Calculated properties

compound, space group, case, method, remark, result, experiment
ordered Si0.4375Ge0.5625, P3m1, +1.6% uniaxial strain along [0001], r2SCAN+SOC, -, average volume per atom 21.8 Å³/atom, -
B1 NaI, -, -, r2SCAN+rVV10 shifted to the HSE06 gap, -, zero-frequency electronic refractive index 1.85; optical dielectric constant 3.42; refractive index at 589 nm 1.90; Abbe number (νd) 25; lowest photon energy with direct absorption coefficient α_dir ≥ 1 μm⁻¹ 4.80 eV; theoretical absorption edge offset above Eg 0.01 eV, "refractive index 1.774 (powder, at 589 nm, grain immersion in white light), electronic permittivity 2.91 (NaCl structure, square of refractive index)"
Sc4Te5Se, C2/m, at 600 K, r2SCAN+rVV10, -, third-order force as a percentage of the second-order force for classical thermal displacements 29; four-phonon share of heat-carrying phonon scattering in per cent 13; percent of lattice heat conduction due to interband phonon tunneling 12, -
Cu3GeN, Pm-3m, -, WC, -, theoretical band gap 0.00 eV, -
Ga4SnSe7, Pmn21, -, r2SCAN+rVV10, -, energy above the ground-state hull 19 meV/atom; crystal binding energy relative to isolated atoms 3.52 eV per atom; ρ 4.98 g/cc; formation energy per atom including spin-orbit coupling -0.642 eV per atom, "Ga4SnSe7 (monoclinic, Pc): density 5.009 g/cm³ (single crystal, X-ray density)"
LiPrO2, P21/c, "O vacancy, site 4e at 0.07 0.63 0.8", DFT-HSE06, 4f levels left out, charge-state transition level (2+/+) referenced to the VBM 2.91 eV; charge-state transition level (2+/+) under the CBM 2.05 eV; charge-state transition level (+/0) referenced to the VBM 3.73 eV; charge-state transition level (+/0) under the CBM 1.23 eV; charge-state transition level (0/-) referenced to the VBM 4.63 eV; charge-state transition level (0/-) under the CBM 0.33 eV, -
Pb2OClF, Cmme, -, DFT-r2SCAN, -, mean on-site interatomic force constant (IFC) for Pb 114 N/m; mean on-site interatomic force constant (IFC) for O 128 N/m; mean on-site interatomic force constant (IFC) for Cl 27 N/m; mean on-site interatomic force constant (IFC) for F 50 N/m, -
Ir3YB2, P6/mmm, -, DFT-r2SCAN, -, SC gap 0.97 meV; relative width of the superconducting gap distribution 95 %; superconducting London penetration depth 63 nm; SC coherence length (ξ) 62 nm; Sommerfeld constant γ including the electron-phonon factor (1 + λ) 8.5 mJ/(K² mol of formula units); N(EF) for both spins 0.30 per eV per atom, -
ordered Mg0.5Cd0.5O, C2/c, -, OFR2, -, average volume per atom 11.7 Å³/atom, -
SrNi4Si4, P42/nmc, -, DFT-r2SCAN, -, real dielectric function ε1(633 nm) 2.5; imaginary relative permittivity (2nk) at 633 nm 22, -
V2InO5, Cmcm, -, r2SCAN+U, -, number of 5s electrons per indium atom in filled states 0.5; EF-referenced center of mass of the occupied In 5s partial DOS -6.88 eV; number of 5p electrons per indium atom in filled states 0.7; EF-referenced center of mass of the occupied In 5p partial DOS -5.43 eV; number of 3d electrons per vanadium atom in filled states 3.0; EF-referenced center of mass of the occupied V 3d partial DOS -3.43 eV, -
HgCuRa2O4, P4/mmm, -, r2SCAN+U, -, nearest-neighbour Hg–O distance 1.97 angstrom; nearest-neighbour Cu–O distance 1.98 angstrom; nearest-neighbour Ra–O distance 2.79 angstrom, -
V4Ti3CoS14, P3, -, DFT-HSE06, -, theoretical minimum vertical gap between the valence and conduction bands 0.76 eV, -
LaGeSbO6, P312, -, DFT-r2SCAN, -, max. EO coefficient rij 0.52 pm/V; max. electro-optic FOM (n³r) 3.80 pm/V; highest n³r normalized by the relative permittivity in the field direction 0.25 pm/V, -
amorphous Sb25Ge13Se37Te25, -, -, r2SCAN+rVV10, a learned potential made the glass; this method failed its lab check; its conductivities tend to be low, "thermal conductivity (Allen-Feldman, 300 K) 0.144 W/(m K); thermal diffusivity at 300 K 0.117 mm²/s", -
Cd2K2OSe2, C2/m, -, DFT (LDA), -, average electron effective mass 0.18 m₀, -